crystal  symmetry  functional  result  measured
Rh3Sb4U3  #220  r2SCAN  calculated electronic band gap E_g with SOC included 0.00 eV  band gap 0 eV (metallic, no gap)
O6PuRa2Sc  #225  r2SCAN+U  average volume of radium atoms by Bader partitioning 25.4 Å3; average volume of scandium atoms by Bader partitioning 8.5 Å3; average volume of plutonium atoms by Bader partitioning 14.2 Å3; average volume of oxygen atoms by Bader partitioning 13.9 Å3  -
Cu2S3Si  #36  r2SCAN+D4  calculated direct gap E_g,dir 1.784 eV  Cu2S3Si (Cc): band gap 2.56 eV (powder)
K3VSe4  I-43m  PET-OMat-S (machine-learned potential)  formation energy per atom -1.0 eV per atom  -